corundum-type Ti2O3 (R-3c): theory against experiment

Poisson's ratio: calculated: vdW-DF2 0.315; GGA-PBEsol 0.329; revPBE+D3 0.326; GGA-PBE 0.32; r²SCAN+D4 0.317; PBE0 0.33; SCAN 0.321; vdW-DF3-opt2 0.326; optB88-vdW 0.324; MACE-MPA-0 (machine-learned potential) 0.392; LDA 0.336; revTPSS 0.327; BLYP 0.313; r²SCAN 0.316 | lab: 0.303 (α-Al2O3 type, 300 K, Hill average of single-crystal constants, ultrasonic pulse); 0.302 (α-Al2O3 type, 296 K, Hill average of single-crystal constants, ultrasonic pulse)
Formation energy: calculated: revPBE+D3 -2.815 eV/atom; LDA -3.343 eV/atom; r²SCAN+U -3.134 eV/atom; HSE -3.062 eV/atom; r²SCAN+rVV10 -3.223 eV/atom; RPBE -2.777 eV/atom; r²SCAN -3.164 eV/atom; optB88-vdW -3.193 eV/atom; BEEF-vdW -2.883 eV/atom; PET-OMATPES (a learned potential that was trained on r²SCAN), at its own relaxed structure and not DFT's -3.152 eV/atom; GGA-PBEsol -3.024 eV/atom; vdW-DF2 -3.203 eV/atom; GGA-PBE -2.895 eV/atom; SevenNet-l3i5 (machine-learned potential) -2.908 eV/atom | lab: -1521.6 kJ/mol, or -3.1541 eV/atom (formation enthalpy, 298 K); -1521 kJ/mol, or -3.153 eV/atom (formation enthalpy, 298 K, Kubaschewski thermochemical tables); -1518 kJ/mol, or -3.146 eV/atom (formation enthalpy)
Bulk modulus: calculated: LDA 251 GPa; r²SCAN 231 GPa; GGA-PBE 213 GPa; HSE06+D3 213 GPa; BLYP 201 GPa; GGA-PBEsol 232 GPa; optB86b-vdW 225 GPa; r²SCAN+U, Reuss's bound, as under hydrostatic pressure 174 GPa; HSE 210 GPa; vdW-DF-cx 229 GPa; revPBE+D3 224 GPa; vdW-DF2 197 GPa; PBE0 204 GPa; r²SCAN+D4 234 GPa | lab: 206.1 GPa (α-Al2O3 type, 300 K, isothermal, Hill average of single-crystal constants, ultrasonic pulse); 206.44 GPa (α-Al2O3 type, 296 K, isothermal, Hill average of single-crystal constants, ultrasonic pulse); 207.6 GPa (adiabatic)